Calculated properties

crystal & symmetry & system & functional & remark & calculated energy gap [eV] & measured \\
\hline
LaYBi2 & R-3m & - & r²SCAN+rVV10 & - & 0.0 & - \\
cesium thulium telluride (CsTm$_5$Te$_8$) & C2/m, no. 12 & - & HSE06 hybrid DFT & 4f levels left out & 1.4 & - \\
CuCrS$_2$ (copper chromium disulfide) & P6$_3$mc, no. 186 & - & HSE06 hybrid DFT & - & 1.8 & CuCrS2 (R3m): band gap = 0.83 eV (nanostructure, UV-vis-NIR absorption) \\
S$_2$O$_6$I$_2$F$_2$ & P2$_1$2$_1$2$_1$, no. 19 & - & HSE06 hybrid DFT & - & 3.2 & - \\
Mg$_2$GeTe$_4$ & Pnma, no. 62 & - & HSE06 hybrid DFT & - & 1.1 & - \\
AlGaPSb & Pmm2, no. 25 & - & MS0 & - & 0.6 & - \\
cesium potassium tungsten sulfide (Cs$_3$KW$_2$S$_8$) & P$\bar{3}$m1, no. 164 & - & HSE06 hybrid DFT & - & 3.0 & - \\
KAgThS3 & Cmcm & - & HSE06 hybrid DFT & - & 3.4 & - \\
LiNbFeSn intermetallic & F$\bar{4}$3m, no. 216 & +0.5% biaxial strain parallel to (001) & r²SCANh & - & 1.3 & - \\
AuGeAs$_2$ & C2/m, no. 12 & +0.75% biaxial strain parallel to (010) & DFT (PBEsol) & - & 0.0 & - \\
CsSbO$_2$ & C2/c, no. 15 & - & HSE06 hybrid DFT & - & 3.4 & - \\
CsAlC$_2$N$_4$ & I$\bar{4}$2d, no. 122 & - & HSE06 hybrid DFT & - & 4.6 & - \\